Formula	Space group	Case	Functional	Remark	Result	experiment
YVS4	I41/a	-	PBEsol	-	energy of formation -1.17 eV/atom	-
Hf5CN4	R-3m	-	r2SCAN	-	permittivity at 633 nm (ε1) -12; permittivity at 633 nm (ε2) 1.8	-
Heusler Rh<sub>2</sub>MnSn	Fm-3m, no. 225	-	PET-OMATPES (a learned potential that was trained on r2SCAN), at its own relaxed structure and not DFT's	-	volume 15.3 Å³/atom	volume = 15.20 Å³/atom (diffraction)
Fe<sub>2</sub>Co<sub>4</sub>AlGe	Amm2, no. 38	spin-paired calculation	r2SCAN	-	energy of formation 0.27 eV/atom	-
Li2TeO4	P4122	-	r2SCAN	-	strongest Raman line 787 cm-1; strongest Raman line percent of area 34; strongest Raman line efficiency 220 ×10⁻⁹ per cm per sr; total Raman efficiency 640 ×10⁻⁹ per cm per sr; mean electronic permittivity 3.16	-
Zn<sub>4</sub>P<sub>6</sub>N<sub>12</sub>Se	I-43m, no. 217	conduction-band electrons	HSE06 + spin-orbit coupling	-	Seebeck coefficient at 900 K (doping 1e+18 per cm³) -655 μV/K; Seebeck coefficient at 900 K (doping 1e+19 per cm³) -458 μV/K; Seebeck coefficient at 900 K (doping 1e+20 per cm³) -269 μV/K; Seebeck coefficient at 900 K (doping 1e+21 per cm³) -132 μV/K	-
YSc<sub>3</sub>Al<sub>8</sub>	R3m, no. 160	-	r2SCAN	-	mean Bader basin volume (Y) 16.6 Å³; mean Bader basin volume (Sc) 13.1 Å³; mean Bader basin volume (Al) 20.8 Å³	-
Al2GeO4(OH)2	C2/c	-	r2SCAN	-	mean Bader basin volume (Al) 3.2 Å³; mean Bader basin volume (Ge) 7.6 Å³; mean Bader basin volume (O) 13.5 Å³; mean Bader basin volume (H) 1.5 Å³	-
GeBi<sub>2</sub>Te<sub>4</sub>	R-3m, no. 166	Cd replacing Bi, sublattice concentration 1/8	r2SCAN	doubtful: it includes the strain energy of another functional's geometry	substitution energy 0.22 eV	-
Tl4ZrS4	P-1	-	r2SCAN+rVV10	-	bulk modulus 28 GPa	-
zirconium orthogermanate	I4<sub>1</sub>/amd, no. 141	(110) slab, film thickness 4.7 Å	HSE06	-	mean distance to the nearest neighbour 1.822 Å; distance between the film's outermost nuclei 4.340 Å; shortest distance between two atoms 1.755 Å	-
rhombohedral Sr<sub>2</sub>NBr(10-14) grown on trigonal CaMg<sub>2</sub>As<sub>2</sub>(0001)	-	-	r2SCAN+rVV10 with HSE06 band edges	-	valence offset (film less substrate) -0.961 eV; conduction offset (film less substrate) 0.0749 eV	-
CaCu<sub>2</sub>F<sub>8</sub>	I422, no. 97	(101) slab, top layer F, then F, from the bulk band edges	HSE06	-	surface electron affinity 7.74 eV	-
Li<sub>3</sub>Pd<sub>2</sub>Tl<sub>4</sub>	P-3m1, no. 164	-	r2SCAN	-	bulk modulus 58 GPa	-
ErSi/c-BN(110) metal-semiconductor junction	-	-	r2SCAN with HSE06 band edges	this method failed its lab check; 4f levels left out	electron barrier 2.86 eV; hole barrier 2.92 eV	-
hafnium zirconate	Pc, no. 7	La replacing Hf, chemically ordered alloy	HSE06	-	net spin moment (charge 0) 1 μB; net spin moment (charge -1) 0 μB	-
Zr10Si7	P-31m	-	r2SCAN	-	states at the Fermi level per eV per atom of its element (Zr 4d) 0.63; states at the Fermi level per eV per atom of its element (Si 3p) 0.089	-
C<sub>6</sub>NH<sub>6</sub>Br<sub>3</sub>	P2<sub>1</sub>/m, no. 11	-2% biaxial strain parallel to (001)	r2SCAN+D3(BJ)	-	longest distance from H to its first shell of neighbours 1.084 Å	-
GdV2Al20	Fd-3m	-	r2SCAN	metallic, and in good metals electrons carry most of the heat	bulk over shear modulus 1.54; longitudinal sound speed 7.29 km/s; transverse sound speed 4.30 km/s; mean sound speed 4.76 km/s; Debye temperature 560 K; minimum lattice thermal conductivity 1.4 W/(m K)	-
PuRhIrGe<sub>2</sub>	I-4m2, no. 119	-	r2SCAN	-	states at the Fermi level 0.52 per eV per atom	-
AgBi<sub>4</sub>F<sub>13</sub>	I-4, no. 82	O replacing F, growth environment most conducive to this defect, lattice site 2c (0, 0.5, 0.25)	r2SCAN with HSE06 band edges	further charges may be stable	formation energy with Fermi level at valence band top (charge +1) 2.17 eV; formation energy with Fermi level at valence band top (charge -1) 2.83 eV	-
magnesium carbodiimide	R-3m, no. 166	Al replacing Mg	HSE06	-	transition level above valence band (+1/-1) 3.59 eV; transition level below conduction band (+1/-1) 1.49 eV; transition level above valence band (-1/-2) 4.82 eV; transition level below conduction band (-1/-2) 0.26 eV	-
Sc<sub>6</sub>CuAs<sub>2</sub>	P-62m, no. 189	-	r2SCAN	-	energy of formation -0.78 eV/atom	-
ZrMnRh<sub>2</sub>	P4/mmm, no. 123	(001) slab, top layer half a plane of ZrMn, then 2 Rh	r2SCAN	-	work function 3.06 eV	-
Hf<sub>3</sub>Zr<sub>3</sub>MnTe<sub>2</sub>	P-62m, no. 189	-	r2SCAN	-	electrons per atom (filled shells, Hf 5d) 3.2; band centre from the Fermi level (filled shells, Hf 5d) -1.87 eV; electrons per atom (filled shells, Zr 4d) 3.3; band centre from the Fermi level (filled shells, Zr 4d) -2.05 eV; electrons per atom (filled shells, Mn 3d) 5.8; band centre from the Fermi level (filled shells, Mn 3d) -2.35 eV	-
Li<sub>2</sub>TaNbO<sub>4</sub>	Pmma, no. 51	H interstitial	r2SCAN+rVV10, against HSE06's band edges	-	defect's donor level, below the conduction-band bottom 1.02 eV; defect's acceptor level, above the valence-band top 1.90 eV; defect's deepest level, from the nearer band edge 1.02 eV	-
Ba<sub>2</sub>MoSnAs<sub>4</sub>	Pnma, no. 62	-	r2SCAN	-	energy of formation -0.72 eV/atom	-
Nb<sub>3</sub>Se<sub>5</sub>Cl<sub>7</sub>	P2<sub>1</sub>/m, no. 11	-	PBEsol	-	lattice constant a 7.961 Å; lattice constant b 12.532 Å; lattice constant c 8.294 Å	-
Ti<sub>2</sub>Rh<sub>3</sub>Al	P-3m1, no. 164	-	r2SCAN	-	plasma frequency 2.41 eV; rms Fermi velocity 2.00 ×10⁵ m/s; resistivity times mean free path 18.7 ×10⁻¹⁶ Ω m²; lowest plasma frequency 2.38 eV; highest plasma frequency 2.45 eV; resistivity times mean free path along best axis 17.7 ×10⁻¹⁶ Ω m²	-
ScZrAu<sub>2</sub>	P4/mmm, no. 123	-	r2SCAN	-	absorption of a small sphere in water (400 to 700 nm) 25 μm²/μm³; absorption of a small sphere in water (700 to 1350 nm) 6.8 μm²/μm³	-
BiCd<sub>2</sub>AlO<sub>6</sub>	R3, no. 146	-	an optimally tuned hybrid (PBE-based)	-	tuned share of exact exchange at short range 21.3 %; spread of the Wannier function that it's tuned on 1.42 Å²	-
iron(III) phosphate	Pbca, no. 61	(100) slab	r2SCAN+U	-	surface energy 0.55 J/m2	-